Simulation summary

Crystal & Space group & System & Functional & Result & experimental value \\
\hline
Fe$_2$AlB$_2$ & Cmmm & - & r2SCAN & near-Fermi-level density of states (DOS, window half-width ≈ 0.4 eV) 0.191 states/eV per atom; electron spin polarization in an energy window around E$_F$ 27.17 %; maximum local spin moment 1.602 μB & ordered moment = 1.22 μB (for Fe, 5 K, SQUID saturation magnetization per Fe atom) \\
AgAuCu3In & P-3m1 & P-3m1 order with 100% unlike pairs & AM05 & near-Fermi-level density of states (DOS, window half-width ≈ 0.4 eV) 0.293 states/eV per atom & - \\
WC-type vanadium nitride & - & - & AM05 & near-Fermi-level density of states (DOS, window half-width ≈ 0.4 eV) 0.236 states/eV per atom & - \\
Co$_2$HfSi$_2$ & I4/mmm & Zn$_{\mathrm{Co}}$, 1 in 10 & PBEsol & near-Fermi-level density of states (DOS, window half-width ≈ 0.4 eV) 0.566 states/eV per atom & - \\